crystal, symmetry, system, theory, remark, result, experiment
ZnInGeAs3, Cm, interstitial Zn, a hydrogen-like model (on r²SCAN+rVV10's band mass), a hydrogen-like estimate, "defect's donor level by HSE06, below the conduction-band bottom 0.00 eV; defect's deepest level by HSE06, from the nearer band edge 0.02 eV", -
BaTeSe3, P2_1/c, -, r²SCAN+rVV10, -, field gradient Vzz (Ba) 4.53 ×10²¹ V/m²; field gradient's asymmetry (Ba) 0.79; quadrupole coupling size (Ba) 25.8 MHz; highest NQR line (Ba) 14.2 MHz; field gradient Vzz (Te) -51.7 ×10²¹ V/m²; field gradient's asymmetry (Te) 0.26, -
alpha-AlNaH4 (112), -, "H-terminated, with H beneath, from the bulk band edges", DFT-r2SCAN, -, surface ionization energy 6.97 eV, -
In3CuSr, I4mm, "La substitutional on Sr (La_Sr), 1 in every 5 substituted", r²SCAN+D3(BJ)-ATM+SOC, doubtful: it includes the strain energy of another functional's geometry, substitution energy -0.47 eV, -
RuSrO3, Imma, biaxially strained by +2% in the (010) plane, PET-OMat-S (machine-learned potential), -, "energy relative to the unstrained cell 9.257 meV/atom; mean in-plane stress, positive in tension 5.914 GPa", -
Ta4Eu5O15, P-3m1, -, DFT-HSE06, -, computed least direct gap 1.23 eV, -
InSiTe3, C2/m, -, r²SCAN+rVV10 and r²SCAN, -, electron Frohlich coupling 0.676; electron polaron binding 11 meV; electron polaron mass 0.52 m_e; hole Frohlich coupling 0.633; hole polaron binding 11 meV; hole polaron mass 0.48 m_e, -
Sr2MgPt4Si3, P-4m2, -, DFT-r2SCAN, -, states at the Fermi level per eV per atom of its element (Sr 4d) 0.54; states at the Fermi level per eV per atom of its element (Pt 5d) 0.34; states at the Fermi level per eV per atom of its element (Si 3p) 0.65, -
CePd2Al, Pnma, -, DFT-r2SCAN, "One compound that might be among its lowest competing phases, CePdAl (from the Materials Project, space group Pmmn, with 42 atoms in its primitive cell), went uncalculated, so the energy above the hull may be too low", energy above hull 0.0 meV/atom, -
zinc-blende ZnPo, -, -, PET-MAD-S 1.6 (machine-learned potential), -, volume 31.6 Å³/atom, volume 31.39 Å³/atom (diffraction)
In3Cu2Y3, P-62m, -, DFT-r2SCAN, -, formation energy -0.48 eV/atom, -
YLa3B4S12, Pm, -, DSH, -, computed smallest direct gap 3.324 eV, -